Reported measurements

Experiments find that C9H8ClNO3 (P-1, Z = 2, 120 K, diffraction) has a unit cell volume of 473.4 Å³. Experiments find that LiBPt3 (P-62m, Z = 3, diffraction) has a unit cell volume of 204.5 Å³. Experiment gives CdH5C4N2ClO3 (P21/c, Z = 4, 293 K, diffraction) a unit cell volume of 737.5 Å³. Experiments find that K3SbS3(Sb2O3)3 (P63, 44 atoms per cell, X-ray diffraction) has a unit cell volume of 989.3 Å³. Experiments find that YAl3(BO3)4 (R32, hexagonal axes, 60 atoms per cell, single crystal) has a unit cell volume of 541.9 Å³. Experiment gives Ba3NiNb2O9 (P-3m1, 15 atoms per cell, 2 K, neutron powder diffraction) a unit cell volume of 202.6 Å³. Experiments find that GdBiPt (F-43m, 12 atoms per cell, single crystal, powder X-ray diffraction) has a unit cell volume of 298.6 Å³. Experiment gives CuIr2S4 (cubic spinel, Fd-3m, 56 atoms per cell, 300 K, powder XRD) a unit cell volume of 955.7 Å³. Experiments find that NiCl2 (R-3m, hexagonal axes, 9 atoms per cell, single crystal, single-crystal X-ray diffraction) has a unit cell volume of 179.9 Å³. Experiment gives KIO3 (P1, Z = 4, diffraction) a unit cell volume of 355.6 Å³. Experiments find that Dy (hcp (α), P63/mmc, 2 atoms per cell, 297 K) has a unit cell volume of 63.12 Å³. Experiments find that HgTe (zincblende, F-43m, 8 atoms per cell) has a unit cell volume of 266.3 Å³. Experiment gives HoAuCu4 (AuBe5 type, F-43m, Z = 4, 298 K, annealed at 500 C, value read from a graph, X-ray powder diffraction) a unit cell volume of 354.9 Å³. Experiment gives GeTe (rhombohedral, R3m, hexagonal axes, 6 atoms per cell) a unit cell volume of 159.5 Å³. Experiment gives TaO (NaCl type, Fm-3m, 8 atoms per cell, 298 K) a unit cell volume of 87 Å³. Experiment gives BaTiO3 (tetragonal, P4mm, Z = 1, phase stable 278-393 K) a unit cell volume of 64.37 Å³. Experiments find that ZrF4 (P42/m, 40 atoms per cell, 293 K, diffraction) has a unit cell volume of 481.6 Å³. Experiments find that Mg2Tb (MgZn2 type, P63/mmc, 12 atoms per cell) has a unit cell volume of 311 Å³. Experiment gives BaCuB2O5 (C2, Z = 2, diffraction) a unit cell volume of 234.7 Å³. Experiment gives CsGeBiS4 (P21/c, 28 atoms per cell, 153 K, diffraction) a unit cell volume of 804.2 Å³. Experiment gives CaCO3 (calcite, R-3c, hexagonal axes, Z = 6, powder, precipitated at 80 C, no additive, XRD) a unit cell volume of 367.9 Å³. Experiment gives TaNiB2 (Pnma, 16 atoms per cell, diffraction) a unit cell volume of 153.2 Å³. Experiments find that ZnGa2Te4 (defect chalcopyrite, I-4, Z = 2, 298 K, structure assignment uncertain) has a unit cell volume of 418.4 Å³. Experiment gives TlS (TlSe type (B37), tetragonal, I4/mcm, 16 atoms per cell, X-ray diffraction) a unit cell volume of 412.7 Å³. Experiment gives C10H11NTe (P-1, Z = 2, 294 K, diffraction) a unit cell volume of 517.2 Å³. Experiments find that Be3Fe4Si3SeO12 (P-43n, Z = 2, diffraction) has a unit cell volume of 568.4 Å³. Experiment gives HfP2O7 (K6_1 type, Pa-3, Z = 4) a unit cell volume of 551.4 Å³. Experiment gives ZrCr2 (hexagonal, P63/mmc, 12 atoms per cell) a unit cell volume of 185.7 Å³. Experiment gives TaCo2 (MgCu2 type (C15), Fd-3m, Z = 8, X-ray diffraction) a unit cell volume of 308.8 Å³. Experiment gives Ca19In8N7 (cubic, Fm-3m, Z = 4, powder) a unit cell volume of 3187 Å³. Experiment gives K3H3Pd (P42/mnm, 56 atoms per cell, diffraction) a unit cell volume of 1206 Å³. Experiments find that RhPb (P6/mmm, 6 atoms per cell, diffraction) has a unit cell volume of 123.6 Å³.